Simulation summary

r2SCAN gives PtPd6Ni in P4/mmm, no. 123 a mean atomic volume of 14.5 Å³/atom.
r2SCAN+rVV10 gives NpCs4Cl7 in C2/m, no. 12 a mean atomic volume of 38.1 Å³/atom.
r2SCAN+rVV10 predicts that Nb3N2 in P6_3/mmc, no. 194 has a mean atomic volume of 12.3 Å³/atom.
LDA gives TaWSSe3 in P-3m1 (at 8 GPa) a mean atomic volume of 17.5 Å³/atom.
r2SCAN gives Zn4Ni4Y3 in Immm, no. 71 a mean atomic volume of 16.8 Å³/atom.
r2SCAN+rVV10 gives MgNaAsTe3 in P2_1/m, no. 11 a mean atomic volume of 30.0 Å³/atom.
r2SCAN+rVV10 predicts that MoVTiSe5 in Pmn2_1, no. 31 has a mean atomic volume of 20.4 Å³/atom.
HSE06 predicts that beta-Zn2P2O7 in C2/m has a mean atomic volume of 10.9 Å³/atom. Experimentally, Zn2P2O7 (C2/c) has a volume of 10.96 Å³/atom (diffraction).
r2SCAN gives Ti2HfN3 in C2/m, no. 12 (+0.5% (010) biaxial strain) a mean atomic volume of 10.4 Å³/atom.
r2SCAN+rVV10 gives AlY3Se2 in Immm, no. 71 a mean atomic volume of 24.8 Å³/atom.
r2SCAN+rVV10 gives SnAsI5 in P-1, no. 2 a mean atomic volume of 38.9 Å³/atom.
r2SCAN gives CdBaGe in P6_3/mmc, no. 194 a mean atomic volume of 30.6 Å³/atom. Experimentally, it has a volume of 29.99 Å³/atom (diffraction).
r2SCAN predicts that Nb5O6 in P4/mmm, no. 123 has a mean atomic volume of 13.1 Å³/atom.
HSE12 predicts that Zr3Sc in P4/mmm, no. 123 has a mean atomic volume of 23.9 Å³/atom.
PET-OMAD-S (machine-learned potential) gives IrTi2Mg in Fm-3m, no. 225 a mean atomic volume of 15.6 Å³/atom.
MEAM (force field) gives MoPt2-type Ni2V ([001] axis strained uniaxially by +2%) (remark: doubtful: it relaxed to a cell whose proportions differ from the given one's by over 8%) a mean atomic volume of 12.2 Å³/atom. Experiment gives unstrained Ni2V (Immm) a volume of 11.57 Å³/atom (diffraction).
r2SCAN gives Al3InN2Sb2 in Cm, no. 8 a mean atomic volume of 20.3 Å³/atom.
HSE06 gives wurtz-kesterite copper zinc silicon sulfide ([100] axis strained uniaxially by -1%) a mean atomic volume of 18.3 Å³/atom. Measurements on unstrained Cu2ZnSiS4 (Pmn21) find a volume of 18.26 Å³/atom (296 K, diffraction).
mBEEF predicts that Sn3SeTe2 in I4/mmm, no. 139 has a mean atomic volume of 30.3 Å³/atom.
r2SCAN+U predicts that Ce2CaK3O6 in C2/m, no. 12 has a mean atomic volume of 17.0 Å³/atom.
MACE-MPA-0 (machine-learned potential) predicts that CaO2 in Immm has a mean atomic volume of 13.1 Å³/atom.
PBEsol gives Sn4Sr2Te5S in C2/m, no. 12 a mean atomic volume of 31.6 Å³/atom.
r2SCAN gives Ag2CaF8 in C2/c, no. 15 a mean atomic volume of 16.1 Å³/atom.
r2SCAN predicts that CaZrAs in P4/nmm has a mean atomic volume of 23.4 Å³/atom.